Calculated properties

Q: What does DFT (r2SCAN) give for titania (TiO2) in P3_221?
A: The mean atomic volume is 19.8 Å^3/atom.
As measured, TiO2 (P42/mnm) has a volume of 10.39 Å³/atom (diffraction).

Q: What does DFT (r2SCAN) give for Li4NpS5 in I4/m?
A: The hull distance is 70 meV atom⁻¹, the cohesive energy per atom is 3.96 eV per atom, the density is 3.89 g/cm^3 and the ΔEf with SOC is -1.431 eV per atom.

Task: estimate the r2SCAN + spin-orbit coupling result for electrons in Ti2NiRuSb2 in I-42d (remark: The undoped crystal's own electrons and holes change the coefficient by 10 μV/K or more up to 10¹⁹ per cm³ at 600 K and up to 10²⁰ at 900 K, and the second set's often at heavier doping and lower temperature too. Those values hang on the gap, and on giving electrons and holes the same relaxation time. HSE06 gives these bands a gap of 0.75 eV).
Answer: thermoelectric power at 600 K and a carrier density of 1e+18 cm⁻³ -192 uV/K, thermoelectric power at 600 K and a carrier density of 1e+19 cm⁻³ -435 uV/K, thermoelectric power at 600 K and a carrier density of 1e+20 cm⁻³ -264 uV/K and thermoelectric power at 600 K and a carrier density of 1e+21 cm⁻³ -101 uV/K

Task: estimate the r2SCAN+U result for MnGaRuO6 in P4_2nm.
Answer: ΔHf -1.65 eV per atom

Task: estimate the DFT (r2SCAN) result for Sr2Pd3Sn in R-3m.
Answer: incompressibility 78 GPa

Q: What does DFT (r2SCAN) give for Pt3AuZn8 in I4/mmm?
A: The DOS at the Fermi level is 0.30 per eV per atom.

Task: estimate the DFT (r2SCAN) result for YPtSi in I41md.
Answer: DOS at the Fermi level 0.52 per eV per atom

Task: estimate the DFT (r2SCAN) result for YFeCo3B in P6/mmm.
Answer: maximum spin moment within an atomic sphere 2.94 Bohr magnetons and energy by which the best altermagnetic configuration is favored over the best non-altermagnetic one -149 meV per magnetic atom
Experiment gives it an ordered moment of 1.9 μB (for Fe, 300 K, 2c site, neutron diffraction).

Q: What does optB86b-vdW give for LuPd5Al2 in I4/mmm?
A: The density of states within about 0.2 eV of the Fermi energy is 0.255 states/eV per atom.

Q: What does DFT (r2SCAN) give for Ti6IrN4 in Cmcm?
A: The shortest Ti–N distance is 2.03 angstrom and the shortest Ti–Ir distance is 2.49 angstrom.

Task: estimate the r2SCAN+rVV10 with HSE06 band edges result for a Li-on-Hg substitution in cinnabar-type mercuric selenide (in the growth that favours it most) (remark: further charges may be stable).
Answer: defect formation energy ΔHD,q (q = +1, EF = EV) 0.44 eV and defect formation energy ΔHD,q (q = -1, EF = EV) 1.03 eV

Q: What does DFT (r2SCAN) give for LuNi4B in P6/mmm?
A: The average Bader volume of Lu is 13.5 Å3, the average Bader volume of Ni is 12.4 Å3 and the average Bader volume of B is 7.6 Å3.

Task: estimate the r2SCAN + spin-orbit coupling result for CoNi14Rh in Amm2.
Answer: Co orbital moment for magnetization along the c axis 0.076 Bohr magnetons and orbital magnetic moment of cobalt with spins along the a axis 0.078 Bohr magnetons

Task: estimate the r2SCAN+U result for SrCa7Mn8O23 in Pm.
Answer: magnetization M 0.67 μB per atom

Task: estimate the DFT (r2SCAN) result for RhAuZn6 in Fmmm.
Answer: average net Bader charge per Rh atom -0.61 e, average net Bader charge per Au atom -0.76 e and average net Bader charge per Zn atom 0.23 e

Task: estimate the DFT (r2SCAN) result for calcium heptafluorotantalate (CaTaF7) in P2_1/m (at 300 K).
Answer: frequency at which the normalised accumulated lattice thermal conductivity for 100 nm crystallites reaches 50% 62 cm^-1 and frequency at which the normalised accumulated lattice thermal conductivity for 100 nm crystallites reaches 90% 510 cm^-1